Simulation summary

* Ag3V4S8 (space group Cm): r2SCAN slope of ln(magnetic moment) vs. ln(volume) 0.40, bulk modulus 71.4 GPa
* BrInPb$_{2}$Te$_{2}$ (space group No. 63): HSE06 (remark: without spin-orbit coupling) calculated E$_{gap}$ 0.19 eV
* C$_{24}$H$_{24}$O$_{2}$S$_{6}$ (space group No. 2): r2SCAN+rVV10 44 component of the elastic stiffness tensor in Voigt notation 5.7 GPa, 55 component of the elastic stiffness tensor in Voigt notation 9.2 GPa, 66 component of the elastic stiffness tensor in Voigt notation 6.3 GPa, 14 component of the elastic stiffness tensor in Voigt notation -1.2 GPa, 15 component of the elastic stiffness tensor in Voigt notation -7.9 GPa, 16 component of the elastic stiffness tensor in Voigt notation 0.0 GPa
* Cu$_{2}$GaSc$_{2}$ (space group No. 71): r2SCAN density of states at the Fermi level 0.69 per eV per atom
* lithium hexahydroaluminate (space group No. 148): r2SCAN shear modulus G 26.1 GPa, elastic modulus (E) 63.4 GPa, Poisson's ratio 0.22, density 1.03 g/cm^3, bulk modulus 37.1 GPa, A^U 0.83; vs experiment: density = 1.02 g/cm³, bulk modulus = 32 GPa (powder, synchrotron X-ray diffraction in a diamond anvil cell)
* Sr2Ti2O5 (space group P4/mmm): r2SCAN+U (remark: the magnetic order is undecided) maximum local moment m$_{max}$ 0.26 Bohr magnetons, net magnetization 0.04 T, Fermi-level spin polarization magnitude 60 %, energy of the lowest non-ferromagnetic order relative to the ferromagnetic state 2 meV per magnetic atom
* I$_{3}$La$_{2}$N (space group No. 12), at a temperature of 300 K: r2SCAN+rVV10 a-axis κ$_{ph}$ within one 100 nm crystallite 0.47 W/m·K, single-grain lattice thermal conductivity κ$_{l}$ (b axis, 100 nm grain) 2.3 W/m·K, lattice thermal conductivity κ$_{L}$ of an individual 100 nm crystallite along the c axis 0.66 W/m·K
* NaMnZr2F11 (space group C2/m): r2SCAN+U shear modulus G 24.5 GPa, elastic modulus (E) 65.5 GPa, Poisson's ratio 0.34, density 3.52 g/cm^3, bulk modulus 64.5 GPa, A^U 6.8
* Ga$_{2}$In$_{2}$SSe$_{3}$ (space group No. 6), -1% isotropic strain within the (001) plane: rVV10 total energy per atom referenced to zero strain 1.448 meV/atom, average in-plane stress (tensile positive) -0.865 GPa
* F$_{36}$Ga$_{8}$GdIn$_{3}$ (space group No. 150): r2SCAN V/N 12.8 Å3/atom
* CoRuScZr (110) (space group No. 216), slab thickness = 6.7 Å: PET-OMat-S (machine-learned potential) γ$_{surf}$ 1.78 J m-2
* Ag$_{2}$BaBi$_{2}$ (space group No. 129): r2SCAN+rVV10 DOS(E$_{F}$) (with SOC) 0.31 per eV per atom